First-principles data

Q: What does r2SCAN+rVV10 give for Rb3La2NpSe6 (C2/m)?
A: The ΔE_hull is 0.0 meV atom⁻¹, the E_coh per atom is 4.66 eV per atom, the density ρ is 5.21 g/cc and the E_form (SOC) is -1.972 eV per atom.

Q: What does hybrid DFT (HSE06) give for a (010)-oriented Ru3NiAl6 surface (Amm2) (6.5 Å slab)?
A: The calculated electronic band gap is 0.00 eV.

Q: What does hybrid DFT (HSE06) give for KCd2IO6 (R3)?
A: The calculated electronic band gap is 2.94 eV.

Q: What does PBEsol, with the gap widened to HSE06's give for Cs3ErS3 (C2/m) (remark: 4f levels left out)?
A: The high-frequency dielectric constant with the band gap corrected to the HSE06 value is 3.2 and the static dielectric constant with the band gap corrected to the HSE06 value is 8.3.

Q: What does DFT (r2SCAN) give for RhTaO4 (Cmmm)?
A: The E_f is -2.14 eV per atom.

Q: What does r2SCAN with HSE06 band edges give for N on O's site in SrSeO3 (P21/m) (site 2e at 0.83 0.25 0.89, in the growth that favours it most)?
A: The ΔE_f(q = +1) with the Fermi energy at the VBM is 2.38 eV, the ΔE_f(q = 0) with the Fermi energy at the VBM is 3.86 eV and the ΔE_f(q = -1) with the Fermi energy at the VBM is 5.90 eV.

Task: estimate the DFT (r2SCAN) result for TiPtCuAl (F-43m) (remark: metallic, and in good metals electrons carry most of the heat).
Answer: B/G 3.88, v_l 4.99 km s⁻¹, shear wave velocity 2.19 km s⁻¹, mean sound velocity v_m 2.47 km s⁻¹, Debye temperature (Θ_D) 303 K and minimum lattice thermal conductivity κ_min 0.89 W m⁻¹ K⁻¹

Task: estimate the DFT (r2SCAN) result for MnPd15Zn4 (P4/mmm).
Answer: saturation magnetization 0.21 T and spin polarization at the Fermi level -11 %

Q: What does HSE06+D3 give for C6H10Br2HgN2S4 (P-1)?
A: The calculated electronic band gap is 4.06 eV.

Q: What does r2SCAN+rVV10 with HSE06 band edges give for cubic BaF2(110) deposited on orthorhombic Ag2SeO4(011)?
A: The valence band lineup (BaF2 measured from Ag2SeO4) is -2.78 eV and the conduction band lineup (BaF2 measured from Ag2SeO4) is 4.02 eV.

When PbZrO3 (Amm2) is measured, a = 4.134, b = 5.89, c = 5.897 Å (diffraction, on the paper's own axes). When unstrained PbZrO3 (Pbam) is measured, the density is 8.3 g/cm³.
Q: What does hybrid DFT (HSE06) give for PbZrO3 (lead zirconate) (Amm2) (under uniaxial strain of -1.5% in the [001] direction)?
A: The lattice parameter a is 4.141 Å, the b is 5.902 Å, the c-axis length is 5.924 Å, the density ρ is 7.947 g/cc, the avg. NN distance r_NN is 2.091 Å and the d_min(Zr–first shell) is 2.012 Å.

Q: What does DFT (r2SCAN) give for a (001)-oriented surface of Ni3P (trinickel phosphide) (Cmcm) (a half-occupied layer of NiP termination above Ni)?
A: The work function φ is 5.13 eV.

Task: estimate the DFT (r2SCAN) result for B migration by the interstitial mechanism in CoSi2 (Fm-3m) (fluorite-type) (remark: The final single points moved r2SCAN's barrier by -0.30 eV, so it depends on the k-points, or on which electronic state a run finds; In r2SCAN a form with the displaced host atom further from the guest, or the host further rearranged, lies up to 0.7 eV below the lowest compact form).
Answer: E_mig for 3D diffusion 1.78 eV

Task: estimate the r2SCAN+rVV10 result for C20H30Cl2O2P2Pt (P-1).
Answer: electron density-of-states effective mass 6.1 m₀, effective conduction band density of states (300 K) 3.8e+20 cm⁻³, E_CB2 − E_CB1 0.36 eV, hole effective mass m_h* 12 m₀, effective hole mass for density of states calculations 12 m₀ and N_V (300 K) 1e+21 cm⁻³

Q: What does r2SCAN+rVV10 give for Cs2ZnGeS4 (Fddd)?
A: The calculated minimum vertical gap between the valence and conduction bands is 3.20 eV.

Task: estimate the DFT (r2SCAN) result for Sr3Ca3Ru4O14 (P1).
Answer: saturation magnetization 0.31 T and spin polarization at the Fermi level -100 %